[r²SCAN] holmium niobate (C2/c) (remark: without LO-TO splitting): maximum zone-center phonon frequency (no LO-TO splitting) = 813 cm^-1 [expt.: highest zone-centre phonon 814 cm⁻¹ (fergusonite, monoclinic, powder, Raman)]
[r²SCAN] Na4TaNb3N8 (R-3m): ΔHf = -1.0 eV atom⁻¹
[HISS] LaGeS (P4/nmm): DOS near EF (about ±0.2 eV) = 0.311 states/eV per atom
[HSE] manganese(II) sulfate (Pmn21): calculated E_gap = 6.1 eV
[r²SCAN] omega-Al7Cu2Rh: ⟨V_Bader⟩(Rh) = 37.5 Å3, ⟨V_Bader⟩(Cu) = 20.3 Å3, ⟨V_Bader⟩(Al) = 10.2 Å3
[HSE06 + SOC] InP0.625Sb0.375/InP0.5Sb0.5 interface on GaSb(001): electron barrier from the first layer into the second layer = 0.059 eV, hole barrier from the first layer into the second layer = -0.107 eV, calculated bandgap of the first layer = 0.531 eV, calculated bandgap of the second layer = 0.483 eV
[rVV10] MnTiTe4 (P-3m1), +2.25% shear, axes [11-20] and [0001]: lowest ω_opt(Γ) (< 0 if imaginary) = 21.88 cm^-1
[GGA-PBEsol] NbTiBa2O6 (Fm-3m), neutral Ba vacancy defect, pure-element reservoirs, 40-atom supercell: formation energy E_f = 4.0 eV
[GGA-PBEsol] SnCoTa (P-62m) (remark: doubtful: the average over energy may be far from the value at the Fermi level itself, and can even change the other way): DOS near EF (about ±0.2 eV) = 0.721 states/eV per atom
[r²SCAN] Ti5Te8 (C2/m), (31-2) surface: work function Φ = 4.4 eV
[r²SCAN] Ga3Rh2Sc2Ge (Cm): maximum ρλ over the transport axes = 19.5 ×10⁻¹⁶ Ω m²
[r²SCAN] Y2CTe (P63/mmc): DOS at the Fermi level (SOC included) = 0.10 per eV per atom